Computed values

| Crystal | Symmetry | System | Theory | Result | measured |
|---|---|---|---|---|---|
| strontium oxide (SrO) | P6<sub>3</sub>/mmc, #194 | starting from the wurtzite structure | LDA | softest optical mode frequency at q = 0 (negative if unstable) 125.3 cm⁻¹; mean linear thermal expansivity at 300 K 8.569 ppm/°C; α<sub>⊥c</sub>(300 K) 6.932 ppm/°C; CTE ∥ c at 300 K 11.84 ppm/°C; Gruneisen gamma at 300 K 1.139; isobaric heat capacity C<sub>p</sub> at T = 300 K 44.30 J/(mol K) | SrO (Fm-3m): linear thermal expansion coefficient 13.3 10⁻⁶/K (273 to 1473 K), linear thermal expansion coefficient 14 10⁻⁶/K (ceramic), heat capacity 45 J/(mol K) (298.15 K, evaluated compilation); SrO (cubic, Fm-3m): linear thermal expansion coefficient 13.5 10⁻⁶/K (293 to 923 K); SrO (rock-salt, Fm-3m): Grüneisen parameter 1.68 (thermodynamic, from thermal expansion, compressibility and specific heat) |
| CoAl2 | I4/mmm | - | PBEsol | softest optical mode frequency at q = 0 (negative if unstable) 232.8 cm⁻¹; mean linear thermal expansivity at 300 K 11.18 ppm/°C; Gruneisen gamma at 300 K 1.747; isobaric heat capacity C<sub>p</sub> at T = 300 K 67.23 J/(mol K); entropy (298.15 K) 70.47 J/(mol K) | - |
| delafossite silver aluminate (AgAlO2) | R-3m, #166 | - | r2SCAN | softest optical mode frequency at q = 0 (negative if unstable) 96.73 cm⁻¹; mean linear thermal expansivity at 300 K 6.856 ppm/°C; α<sub>⊥c</sub>(300 K) 8.445 ppm/°C; Gruneisen gamma at 300 K 1.297; isobaric heat capacity C<sub>p</sub> at T = 300 K 73.36 J/(mol K); entropy (298.15 K) 69.64 J/(mol K) | - |
| CaMgSb | I4/mmm, #139 | - | PBEsol | softest optical mode frequency at q = 0 (negative if unstable) 72.39 cm⁻¹; mean linear thermal expansivity at 300 K 16.82 ppm/°C; Gruneisen gamma at 300 K 1.521; isobaric heat capacity C<sub>p</sub> at T = 300 K 73.50 J/(mol K); entropy (298.15 K) 107.91 J/(mol K) | - |
| SrPd<sub>2</sub>As<sub>2</sub> | I4/mmm, #139 | - | PBEsol | softest optical mode frequency at q = 0 (negative if unstable) 32.27 cm⁻¹; mean linear thermal expansivity at 300 K 17.52 ppm/°C; Gruneisen gamma at 300 K 2.319; isobaric heat capacity C<sub>p</sub> at T = 300 K 126.35 J/(mol K); entropy (298.15 K) 209.10 J/(mol K) | heat capacity 124 J/(mol K) (300 K, relaxation calorimetry) |
| Mg2CuGaSe4 | I-42m | - | PBEsol | softest optical mode frequency at q = 0 (negative if unstable) 60.74 cm⁻¹; mean linear thermal expansivity at 300 K 5.619 ppm/°C; Gruneisen gamma at 300 K 0.596; isobaric heat capacity C<sub>p</sub> at T = 300 K 186.88 J/(mol K); entropy (298.15 K) 281.84 J/(mol K) | - |
| ordered In<sub>0.5</sub>Ga<sub>0.5</sub>S | Pmn2<sub>1</sub>, #31 | - | PET-OMAD-S (machine-learned potential) | softest optical mode frequency at q = 0 (negative if unstable) 47.21 cm⁻¹; mean linear thermal expansivity at 300 K 5.366 ppm/°C; Gruneisen gamma at 300 K 0.186; isobaric heat capacity C<sub>p</sub> at T = 300 K 45.96 J/(mol K); entropy (298.15 K) 65.62 J/(mol K) | - |
| BaMgSbF | P4/nmm, #129 | - | PET-OMAD-S (machine-learned potential) | softest optical mode frequency at q = 0 (negative if unstable) 59.30 cm⁻¹; mean linear thermal expansivity at 300 K 21.63 ppm/°C; Gruneisen gamma at 300 K 1.593; isobaric heat capacity C<sub>p</sub> at T = 300 K 97.80 J/(mol K); entropy (298.15 K) 150.36 J/(mol K) | - |